[DFT-PBEsol] cubic Laves phase Al₂Lu: density of states N(E) averaged over approximately EF ± 0.2 eV = 0.589 states/eV per atom, free-carrier plasma energy averaged over all directions = 4.160 eV, product of resistivity and electron mean free path, averaged over directions = 13.94 10⁻¹⁶ Ω m²
[DFT-PBEsol] MgCd2S3 (P3m1): C33 = 94.35 GPa, C44 = 15.39 GPa, Poisson's ratio from the Hill-averaged bulk and shear moduli = 0.367, longitudinal sound speed in the polycrystalline material = 4.594 km/s, isotropic aggregate VS = 2.108 km/s, Debye temperature from elastic constants = 245.1 K
[DFT-PBE] GaAlN2 (P3m1): hole effective mass (harmonic mean over directions) = 0.667 m0
[constrained RPA (on PBEsol's bands without spin)] calcite-type VBO3 (R-3c): on-site Coulomb repulsion U in the frontier d bands from constrained RPA = 3.7 eV, cRPA Hund's coupling J for the frontier d bands = 0.46 eV, cRPA U/W ratio of the frontier d bands = 3.05, ion-to-ion electron-transfer cost over the orbitals' spread due to hopping = 2.32
[GLLB-SC] Na₂O₄SnSr (P6̄m2), +1.6% uniaxial strain along [0001], other dimensions held: me* = 0.65 m0
[DFT-r2SCAN] lautite (CuAsS) (Pnma): atomic volume = 19.3 A^3/atom; vs lab value: volume 19.37 Å³/atom (diffraction)
[r²SCAN+D4] Li4BiS2Br3 (P3m1): theoretical density = 3.76 g/cm3, decomposition energy (negative if stable) = 9 meV per atom
[DFT-PBE] LuPt (Cmcm): computed Eg = 0.00 eV